DFT results

Calculations on a Tb substitutional on Zn in zinc telluride (ZnTe) (at the chemical potential limit most favorable to the defect) with r²SCAN+rVV10 with HSE06 band edges yield a formation energy at the VBM for charge state +1 of 0.67 eV, a formation energy at the VBM for charge state -1 of 4.69 eV, a formation energy at the VBM for charge state -2 of 7.52 eV and a formation energy at the VBM for charge state -3 of 10.01 eV.

Calculations on ZnRh3Ti2 (space group P4/mmm) with r2SCAN meta-GGA yield a bare conduction-electron plasma energy E_p of 3.40 eV, a smallest principal value of unscreened ħω_p of 1.59 eV, a lowest plasmon frequency of 12.08 eV, a fraction of incident sunlight absorbed by an opaque specimen of 47 %, a visible transmittance T_vis at a film thickness of 10 nm of 23 % and a width of the hyperbolic frequency range of 0.00 eV.

With r2SCAN meta-GGA, we obtain for ε-thulium(III) sulfide (at a temperature of 300 K) a lattice thermal conductivity along the a axis of 5.7 W/m·K, a b-axis lattice thermal conductivity of 5.7 W/m·K and a c-axis lattice thermal conductivity of 7.3 W/m·K.

With r2SCAN meta-GGA, we obtain for the (100) surface plane of PdRh3Fe4 (space group Im-3m) a specific surface energy of 2.25 J/m².

With r²SCAN+U, we obtain for CuLi2P4O12 (space group P-1) a θ_CW of -0.082 K.

Calculations on HfTaSiBO8 (space group I-4m2) with r2SCAN meta-GGA yield a magnetic moment per atom of 0.00 Bohr magnetons per atom.

With r²SCAN+rVV10, we obtain for NbCuCs2S4 (space group Fddd) a m_h* (∥ a) of 1.1 m0, a b-axis hole mass m_h,b of 8.1 m0 and an effective mass of holes in the c direction of 32 m0.

Calculations on Gd2Mn3Cu9P7 (space group P-6) with r2SCAN meta-GGA yield a magnetic moment per atom of 0.44 Bohr magnetons per atom.

Calculations on 3R-CuScO2 (+1.5% (11-20) biaxial strain, out-of-plane dimension fixed) with r2SCAN meta-GGA yield a lowest Γ-point phonon frequency excluding acoustic modes (imaginary reported as negative) of 138.7 cm⁻¹.

Calculations on Sn2P2Se6 (space group Pc) with r²SCAN+rVV10 yield an electron effective mass m* of 0.68 m0.

Calculations on TiSe (space group Pnma) with r²SCAN+D3(BJ)-ATM+SOC yield a mean atomic volume of 17.3 Å³ per atom. Experiment gives it a volume of 17.56 Å³/atom (diffraction).

Calculations on Ca2Y2AgAuTe6 (space group Amm2) (+1% biaxial strain in the (001) plane) with DFT (PBEsol) yield a mean atomic volume of 28.4 Å³ per atom.

Calculations on ScAgBaSe3 (space group Pnma) with r²SCAN+rVV10 yield an energy above the convex hull of 0.0 meV per atom, an atomization energy per atom of 4.65 eV/atom and a calculated density of 5.74 g/cm3.

Calculations on Hf2Ni3PdAl2 (space group P-4m2) with r2SCAN meta-GGA yield an abs. cross section per particle volume (small sphere in water, 400–700 nm) of 16 μm²/μm³ and an abs. cross section per particle volume (small sphere in water, 700–1350 nm) of 8.9 μm²/μm³.

With r²SCAN+rVV10, we obtain for the cubic CeO2(111)/hexagonal ZnO(0001)A interface a work of separation of 1.40 J/m², a shortest interfacial contact distance of 1.98 Å and an interface dipole of -0.385 eV.

Calculations on Sb2SSe2 (space group C2/m) with MACE-MPA-0+D3(BJ) (machine-learned potential) (remark: doubtful: it relaxed to a cell whose proportions differ from the given one's by over 8%) yield an E_form of -0.29 eV/atom.

With r²SCAN+rVV10, we obtain for C18H10Cd2N4O12 (space group C2/m) a nitrogen 2p occupation number per atom of 3.5, a nitrogen 2p band centre (filled states only, valence band top at zero) of -4.78 eV, a hydrogen 1s occupation number per atom of 0.5 and a hydrogen 1s band centre (filled states only, valence band top at zero) of -6.84 eV.

Calculations on manganese carbodiimide (MnCN2) (space group P63/mmc) with SevenNet-l3i5 (machine-learned potential) (remark: not the ground state) yield an E_form of -0.08 eV/atom.

With r2SCAN meta-GGA, we obtain for Cu2Y2Ge3 (space group Cmcm) an yttrium 4d occupation number per atom of 2.2, a normalized first moment of the occupied Y 4d projected density of states about E_F of -2.99 eV, a copper 3d occupation number per atom of 9.7, a normalized first moment of the occupied Cu 3d projected density of states about E_F of -3.68 eV, a germanium 4s occupation number per atom of 1.3 and a normalized first moment of the occupied Ge 4s projected density of states about E_F of -9.46 eV.

Calculations on Ag2Ca5Ba (space group Immm) with r2SCAN meta-GGA yield an electric field gradient V_zz at Ba of -4.87 ×10²¹ V/m², a (V_xx − V_yy)/V_zz at the Ba site of 0.06, a modulus of the barium nuclear quadrupole coupling e²Qq/h of 27.8 MHz, a highest zero-field quadrupole resonance frequency of the Ba nuclei of 13.9 MHz, an electric field gradient V_zz at Ag of 0.28 ×10²¹ V/m² and a (V_xx − V_yy)/V_zz at the Ag site of 0.93.

With r2SCAN meta-GGA, we obtain for Mg2Te3O8 (space group C2/c) (at a temperature of 300 K) a κ_L of 3.2 W/m·K, a k_L (no isotope scattering) of 3.2 W/m·K, a lattice contribution to the thermal conductivity with 100 nm grains of 2.4 W/m·K, a lattice thermal diffusivity α_L of 1.5 mm²/s, a volumetric specific heat at constant volume of 2.16 MJ/(m³ K) and a heat-capacity-weighted anharmonic phonon linewidth as a percentage of frequency of 2.3.

Calculations on Ca4GeBr5 (space group C2/m) with r²SCAN+rVV10 yield a shortest Ca–Br distance of 2.87 Å and a shortest Ca–Ge distance of 2.93 Å.

With r2SCAN meta-GGA, we obtain for AgLi3Br3I (space group Cm) (remark: without LO-TO splitting) a top zone-centre optical mode of 337 cm⁻¹.

Calculations on mobile electrons in AlInO3 (space group R-3) with r²SCAN with spin–orbit coupling yield a max. power factor/τ (T = 300 K) of 2.3 ×10¹⁰ W/(m K² s), a max. power factor/τ (T = 600 K) of 6.3 ×10¹⁰ W/(m K² s) and a max. power factor/τ (T = 900 K) of 11 ×10¹⁰ W/(m K² s).